{"compound": "zinc blende aluminium phosphide", "method": "PET-OMAD-S (machine-learned potential)", "cell volume per atom [Å³/atom]": 20}
{"compound": "PaIrSn", "space_group": "F-43m", "method": "r2SCAN+rVV10", "crystallographic density D_x [g/cm³]": 12.68, "cohesive energy [eV/atom]": 6.71}
{"compound": "SnWS4", "space_group": "P2/m", "system": "at 4 GPa", "method": "vdW-DF-C09", "cell volume per atom [Å³/atom]": 19}
{"compound": "ZrTiNb2N4", "space_group": "I-4m2", "method": "r²SCAN", "cell volume per atom [Å³/atom]": 11}
{"compound": "Li3Y2P3", "space_group": "R-3m", "method": "HSE06 with spin-orbit coupling", "theoretical E_gap [eV]": 0.2}
{"compound": "YBC", "space_group": "Cmcm", "method": "rev-vdW-DF2", "ΔH_f [eV/atom]": -0.5}
{"compound": "Cs2Po2O5", "space_group": "Amm2", "method": "HSE06", "cell volume per atom [Å³/atom]": 23}
{"compound": "GdOsH4", "space_group": "C2221", "method": "r²SCAN", "ΔH_f [eV/atom]": -0.4}
{"compound": "Na3Co2O5", "space_group": "C2/m", "method": "r2SCAN+U", "crystallographic density D_x [g/cm³]": 4.53, "formation energy with respect to competing phases [meV/atom]": 37}
{"compound": "phenacite-type germanium(IV) nitride (0001)", "system": "4.6 Å film", "method": "PBEsol", "CBM depth below vacuum [eV]": 5.7}
{"compound": "FeCoB2", "space_group": "Pmn21", "method": "RPBE", "density of states within about 0.4 eV of the Fermi energy [states/eV per atom]": 0.655, "spin polarization near the Fermi level [%]": -48.92, "largest local spin magnetic moment μ_spin [μB]": 1.263}
{"compound": "lithium superoxide", "space_group": "C2/m", "method": "evGW0 from PBE", "minimum direct band gap (evGW0) [eV]": 2.56}
{"compound": "Bi2Po2Te", "space_group": "P-3m1", "method": "HSE06", "theoretical E_gap [eV]": 0.5}
{"compound": "NaMgBi", "space_group": "Cmc21", "method": "a learned potential, on a structure that the potential relaxed and DFT didn't", "MLIP-relaxed volume (no DFT relaxation) [Å³/atom]": 27.21, "formation energy from a machine-learning potential on its own relaxed structure without DFT relaxation [eV/atom]": -0.461, "energy relative to competing phases from a machine-learning potential, on a geometry optimized with the potential but not with DFT [meV/atom]": 44}
{"compound": "PdBi2", "space_group": "Fm-3m", "method": "phonons alone in PBEsol, at 300 K, with spin-orbit coupling", "resistivity due to phonon scattering at 300 K, calculated with spin-orbit interaction [μΩ·cm]": 22.65, "electron λ_mfp (300 K, with SOC) [nm]": 9.1}
{"compound": "K2V4O11", "space_group": "C2/m", "method": "r2SCAN+rVV10", "ΔH_f [eV/atom]": -2.5}
{"compound": "BaPaNi2P2", "space_group": "P-3m1", "system": "wavelength: 633, thickness: 10", "method": "r2SCAN, for the best-conducting or the mean polarisation", "lowest plasmon resonance energy (max-conductivity or avg. polarization) [eV]": 13.21}
{"compound": "zirconium monohydride", "space_group": "Pnma", "method": "r²SCAN", "cell volume per atom [Å³/atom]": 13, "measured": "ZrH (P42/mmc): volume 13.01 Å³/atom (diffraction)"}
{"compound": "K16ZrPb12O4", "space_group": "P-43n", "system": "element: K", "method": "a learned potential, harmonic, on a structure that the potential relaxed and DFT didn't", "minimum optical mode frequency at Γ from a machine-learning force field (MLFF, imaginary modes negative) [1/cm]": 17, "MLIP highest zone-center phonon frequency without the non-analytical correction [1/cm]": 673, "lowest phonon frequency at cell-doubling wavevectors from a machine-learning potential (negative if imaginary) [1/cm]": -6, "highest phonon wavenumber calculated with a machine-learning force field [1/cm]": 673}
{"compound": "Ra2BaZrO5", "space_group": "P4/nmm", "method": "r²SCAN", "net magnetic moment μ [Bohr magnetons per atom]": 0.0}
{"compound": "Li5Pd4Zn2Ga7", "space_group": "P-3m1", "method": "r²SCAN", "crystallographic density D_x [g/cm³]": 7.04, "cohesive energy [eV/atom]": 3.07, "DOS at E_F [per eV per atom]": 0.282}
{"compound": "zinc-blende InP", "space_group": "F-43m", "system": "+0.75% biaxial strain in the (111) plane", "method": "PBEsol+D3(BJ)", "theoretical min. direct gap [eV]": 0.616, "measured": "unstrained InP (cubic, F-43m): band gap 1.34 eV (293 K)"}
{"compound": "Y2ONF", "space_group": "P-3m1", "method": "r2SCAN+rVV10", "cell volume per atom [Å³/atom]": 14}
{"compound": "orthorhombic dicalcium silicide", "method": "r²SCAN", "ΔH_f [eV/atom]": -0.5, "measured": "formation enthalpy -168 kJ/mol (powder, 298 K, Knudsen effusion mass spectrometry and microbalance)"}
{"compound": "BaAlSb", "space_group": "Cmcm", "method": "the learned potential PET-MAD, at its own relaxed structure and not DFT's", "V_atom (MLIP) [Å³/atom]": 34.24, "energy of formation ΔE_f from a machine-learned interatomic potential [eV/atom]": -0.764, "energy relative to competing phases (MLIP) [meV/atom]": 140}
{"compound": "Mg7H10F4", "space_group": "C2/m", "method": "HSE06, of the electrons alone, at long wavelengths", "birefringence δ": 0.190, "refractive index n": 1.471}
{"compound": "SrV2Cl6", "space_group": "P-31m", "method": "r2SCAN+U", "ΔH_f [eV/atom]": -2.0}
{"compound": "CeCr3Re4O12", "space_group": "Im-3", "method": "r2SCAN+U", "remark": "the magnetic order is undecided", "largest local moment [μB]": 3.10, "magnetisation μ_0M [T]": 0.25, "magnitude of the spin polarisation of the Fermi-level density of states [%]": 1, "ferromagnetic stabilization energy relative to the lowest competing magnetic order [meV per magnetic atom]": -87.3}
{"compound": "carbon", "space_group": "Fmmm", "system": "two-dimensional structure, 4 layers", "method": "r2SCAN+rVV10", "cleaving energy [J/m²]": 0.4}
{"compound": "Tl3SbTe3", "space_group": "P1", "method": "r2SCAN+rVV10", "crystallographic density D_x [g/cm³]": 7.67, "formation energy with respect to competing phases [meV/atom]": 45, "cohesive energy [eV/atom]": 2.73}
{"compound": "MgTi2VPd2", "space_group": "P4/mmm", "method": "r²SCAN", "crystallographic density D_x [g/cm³]": 6.82, "formation energy with respect to competing phases [meV/atom]": 0, "cohesive energy [eV/atom]": 4.47, "DOS at E_F [per eV per atom]": 0.73}
{"compound": "BeHgS2", "space_group": "P3m1", "method": "PBEsol", "remark": "doubtful", "mean high-frequency relative permittivity": 7.728, "mean long-wavelength refractive index": 2.780}